Calculated properties

[PET-MAD-S 1.6+D3(BJ) (machine-learned potential)] WAlO4 (space group C2/m): lowest zone-centre optic mode frequency (negative when imaginary) = 160.3 cm-1
[PBEsol] TiCrAs (space group P-62m), (11-21) surface, no spin: surface energy per unit area = 2.03 J/m2
[MEAM (force field)] FeCoMn (space group Pnma), uniaxial strain ∥ [010]: -1%: cell volume per atom = 11.6 Å^3/atom
[r²SCAN + SOC] MgB7 (space group Imma): hole-band spin splitting = 0.00 meV, spin-splitting coefficient α_VB = 0.00 eV Å, spin-orbit-induced spin splitting in the conduction band = 0.00 meV, k-linear conduction-band spin-splitting coefficient = 0.00 eV Å
[revPBE+D3] wurtz-stannite Cu2MgSiS4: cell volume per atom = 18.0 Å^3/atom; vs measured: volume = 18.83 Å³/atom (293 K, diffraction)
[r2SCAN] Ru2TaIn (space group P4/mmm): absorptive part of the interband relative permittivity at 3 eV = 23, absorptive part of the interband relative permittivity at 5 eV = 17
[HSE06] K2CdSnTeSeS2 (space group Cm): E_form = -0.88 eV atom⁻¹
[r²SCAN+rVV10] TiS2Cl2 (space group C2/m): m_e* at 4° from [101] = 1.9 mₑ, electron effective mass m_e* along the b direction = 5.6 mₑ, effective electron mass m*_e (∥ [10−1]) = 25 mₑ
[LDA] K2NiF4-type Ca2SiO4, at 8 GPa: electron effective mass m* = 0.56 mₑ
[r2SCAN] Sr2Ni3P3 (space group Immm): real relative permittivity (n² − k²) at 633 nm = 1.1, imaginary relative permittivity (2nk) at 633 nm = 13
[r2SCAN] Ti4AuC2S (space group P-6m2): density of states at the Fermi level = 0.59 per eV per atom
[r2SCAN] Cu2TiS4 (space group Imma): cell volume per atom = 17.8 Å^3/atom
[r2SCAN] V2CrFe (space group Fm-3m), on the lattice of V2MoFe (remark: doubtful): elastic stiffness c12 = 38.61 GPa, elastic stiffness c44 = 84.96 GPa, largest single-site spin moment (m_max) = 2.365 μB, ν_H = 0.169, longitudinal sound velocity v_l (polycrystalline) = 5.858 km s⁻¹, v_t (polycrystal) = 3.699 km s⁻¹
[r2SCAN] HfRhIn (space group P-62m): 5d orbital population per Hf atom (occupied states) = 2.9, hafnium 5d band centre (filled states only, Fermi level at zero) = -2.39 eV, 4d orbital population per Rh atom (occupied states) = 8.3, rhodium 4d band centre (filled states only, Fermi level at zero) = -2.72 eV, 5s orbital population per In atom (occupied states) = 1.0, indium 5s band centre (filled states only, Fermi level at zero) = -6.43 eV
[HSE06] ZrCoRuAl (space group F-43m): largest unsigned sphere-projected magnetic moment among cobalt sites = 1.43 μB
[r2SCAN] SrAl2Ge2O8 (space group C2/c): m*_DOS (electrons) = 0.45 mₑ, effective density of states in the conduction band at 300 K = 7.6e+18 per cm³, E_CB2 − E_CB1 = 1.62 eV, hole eff. mass = 8.7 mₑ, m*_DOS,h = 13 mₑ, effective valence band density of states (300 K) = 1.2e+21 per cm³